Simulation summary

WPd2 (space group Immm), +1% biaxial strain in the (001) plane
functional: DFT-r2SCAN
mean atomic volume: 15.0 A^3/atom

tellurite (tellurium(IV) oxide), Sb substituting for Te (Sb(Te)), at the chemical potential limit most favorable to the defect
functional: r2SCAN+rVV10 with HSE06 band edges
defect formation energy at mid-gap: 0.83 eV

tetragonal AgCsF3 (space group I4/mcm, no. 140)
functional: DFT-r2SCAN
formation energy from the elements: -2.08 eV atom⁻¹

orthorhombic CrPdLiO4 (space group Imma, no. 74)
functional: r2SCAN+U
Neel temperature: 68 K
mean-field critical temperature: 103 K
Curie-Weiss temperature θCW: -93 K
magnon energy bandwidth: 19 meV
max. magnon speed: 7.0 km/s
slowest magnon speed: 4.9 km/s

CaPd2Si (space group Pnma)
functional: DFT-r2SCAN
G-modulus: 41.9 GPa
Young's modulus of elasticity: 111 GPa
Poisson's ratio (μ): 0.33
crystallographic density Dx: 6.61 g/cm³
bulk modulus −V(∂P/∂V): 108 GPa
universal anisotropy index (5G_V/GR + KV/KR − 6): 0.27

tetragonal BiLuO4 (space group I41/a, no. 88)
functional: DFT-r2SCAN
remark: elastically unstable
crystallographic density Dx: 9.75 g/cm³

rhombohedral AlScBiTe3 (space group R-3m, no. 166)
functional: r2SCAN+D4
magnetic moment: 0.00 μ_B/atom

rhombohedral UIBrF (space group R3m, no. 160)
functional: DFT-HSE06
calculated monolayer energy gap: 2.26 eV

hexagonal In5AgY3 (space group P-62m, no. 189)
functional: DFT-r2SCAN
σ_abs/V for a small spherical nanoparticle in water at λ = 400–700 nm: 13 μm²/μm³
σ_abs/V for a small spherical nanoparticle in water at λ = 700–1350 nm: 4.8 μm²/μm³

orthorhombic GaNaCl2F2 (space group Cmcm, no. 63)
functional: DFT-r2SCAN
shortest Ga–F distance: 1.80 Å
shortest Ga–Cl distance: 2.16 Å
shortest Na–F distance: 2.31 Å

tetragonal CdRb2F4 (space group I4/mmm, no. 139), (001) surface plane, 6.9-Å-thick slab
functional: LDA+SOC
VBM depth below vacuum: 5.80 eV

orthorhombic CuLi3O2 (space group Ibam, no. 72)
functional: DFT-r2SCAN
density of states effective mass for electrons: 1.3 m₀
effective density of states in the conduction band at room temperature: 3.8e+19 cm^-3
gap to the next-higher conduction band: 0.06 eV
mh: 0.94 m₀
density of states effective mass of holes: 1.2 m₀
valence band effective density of states Nv at room temperature: 3.1e+19 cm^-3

tetragonal RuCaO4 (space group I41/amd, no. 141)
functional: DFT-r2SCAN
elastic constant C11: 115 GPa
elastic constant C12: 50.5 GPa
elastic constant C13: 49.5 GPa
elastic constant C33: 172 GPa
elastic constant C44: 27.7 GPa
elastic constant C66: 8.8 GPa

orthorhombic ZrCrAgS4 (space group Imma, no. 74), T = 600 K
functional: DFT-r2SCAN
κL ∥ a (within one 100 nm grain): 1.1 W/(m·K)
κL along b in a single 100 nm grain: 1.2 W/(m·K)
lattice thermal conductivity along the c axis within a single 100 nm grain: 0.71 W/(m·K)

monoclinic HgAgRbCl4 (space group P21/m, no. 11)
functional: r2SCAN+rVV10
shortest Hg–Cl distance: 2.40 Å
shortest Ag–Cl distance: 2.65 Å
shortest Rb–Cl distance: 3.23 Å

tetragonal ZnRu6Si (space group P4/mmm, no. 123)
functional: HISS
calculated energy band gap: 0.00 eV

orthorhombic Mg3Cs2SiAs4 (space group C222, no. 21)
functional: r2SCAN+rVV10 shifted to the HSE06 gap
calculated absorption threshold measured from the band-gap energy: 0.31 eV
absorption threshold for vertical transitions at α = 10 μm⁻¹: 2.49 eV
direct-transition absorption coefficient α(589 nm): 1.1 per μm
ideal solar conversion efficiency of a 0.5 micron thick PV cell without phonon-assisted absorption: 18.0 %

rhombohedral NaBiTi2O6 (NBT) (space group R3, no. 146)
functional: HSEsol
calculated Eg (direct): 3.993 eV
measured: Bi0.5Na0.5TiO3 (rhombohedral perovskite, R3c): band gap = 3.3 eV

tetragonal Zr2HfMgN (space group P4/mmm, no. 123)
functional: DFT-r2SCAN
Hf 5d PDOS at EF (states/eV/Hf atom): 0.71
Zr 4d PDOS at EF (states/eV/Zr atom): 0.80
N 2p PDOS at EF (states/eV/N atom): 0.086

La3Ni2 (space group C2/m)
functional: DFT-r2SCAN
average Bader volume of La: 28.3 Å3
average Bader volume of Ni: 22.7 Å3

HfTiAlOx glass (Hf:Ti:Al = 76:13:11)
functional: r2SCAN+rVV10
remark: a learned potential made the glass
dens.: 8.298 g/cm³
Young's modulus of elasticity: 151.361 GPa
average cation coordination: 6.137
average distance between bonded atoms: 2.059 Å
energy of formation: -3.633 eV atom⁻¹

RbKPt2O4 (space group Amm2)
functional: DFT-r2SCAN
avg. Bader charge (Rb): 0.86 e
avg. Bader charge (K): 0.87 e
avg. Bader charge (Pt): 1.04 e
avg. Bader charge (O): -0.96 e

NaLi2BeF6 (space group C2/c)
functional: DFT-r2SCAN
EFG tensor eigenvalue Vzz for Na: 1.15 ×10²¹ V/m²
asymmetry parameter η of the Na EFG tensor: 0.44
abs(CQ) for Na: 2.90 MHz
maximum sodium nuclear quadrupole resonance (NQR) frequency: 1.50 MHz
EFG tensor eigenvalue Vzz for Li: -0.105 ×10²¹ V/m²
asymmetry parameter η of the Li EFG tensor: 0.69

cubic sodium tetrahydroborate (space group F-43m, no. 216)
functional: SevenNet-0+D3(BJ) (machine-learned potential)
mean atomic volume: 8.7 A^3/atom

Mg6TiNb2Pb3 (space group C2/m)
functional: PBEsol+DMFT
largest long-lived d-shell local moment in the paramagnetic state: 0.856 μ_B
largest instantaneous d-shell magnetic moment: 1.921 μ_B
quasi-particle mass in units of the bare band mass: 1.474

monoclinic NbMnLi3O6 (space group C2, no. 5)
functional: r2SCAN+U shifted to the HSE06 gap
absorption threshold for vertical transitions at α = 1 μm⁻¹: 3.97 eV
calculated absorption threshold measured from the band-gap energy: 0.21 eV
absorption threshold for vertical transitions at α = 10 μm⁻¹: 4.25 eV
direct-transition absorption coefficient α(589 nm): 0.00 per μm
ideal solar conversion efficiency of a 0.5 micron thick PV cell without phonon-assisted absorption: 0.0 %

tetragonal Al2SiTe (space group I-42d, no. 122)
functional: r2SCAN+rVV10
distance to the convex hull: 42 meV atom⁻¹
cohesive energy: 3.88 eV atom⁻¹
crystallographic density Dx: 3.32 g/cm³
E_form (SOC): -0.174 eV atom⁻¹

tetragonal Ga2GeS (space group I-42d, no. 122), hole transport
functional: r2SCAN with spin–orbit coupling
remark: The undoped crystal's own electrons and holes change the coefficient by 10 μV/K or more up to 10¹⁸ per cm³ at 900 K, and the second set's often at heavier doping and lower temperature too. Those values hang on the gap, and on giving electrons and holes the same relaxation time. r2SCAN usually makes a gap too narrow. HSE06 gives these bands a gap of 1.54 eV
Seebeck coefficient (1e+18 cm⁻³ doping, 900 K): 760 uV/K
Seebeck coefficient (1e+19 cm⁻³ doping, 900 K): 572 uV/K
Seebeck coefficient (1e+20 cm⁻³ doping, 900 K): 375 uV/K
Seebeck coefficient (1e+21 cm⁻³ doping, 900 K): 186 uV/K

hexagonal KCdCO3F (space group P-6c2, no. 188)
functional: DFT-r2SCAN
remark: signs depend on the cell's orientation
electronic part of the linear electro-optic coefficient r22: -1.63 pm/V

CsScS2 (space group R-3m)
functional: r2SCAN+rVV10 shifted to the HSE06 gap
refractive index extrapolated to infinite wavelength: 2.30
high-frequency dielectric constant: 5.28
n(589 nm): 2.43
zero-frequency electronic birefringence Δn(0): 0.084
Δn at 589 nm: 0.115
Abbe value: 12

rhombohedral IrRh3Sr2 (space group R-3m, no. 166), (10-11) surface plane, terminated by half a layer of Rh, with Sr beneath
functional: DFT-r2SCAN
surface energy σ: 1.19 J/m^2

beta-cristobalite silicon dioxide (space group I-42d, no. 122), (110) plane strained biaxially by +4.5%
functional: Tersoff (force field)
mean atomic volume: 16.4 A^3/atom
measured: unstrained SiO2 (P3221): volume = 12.55 Å³/atom (diffraction)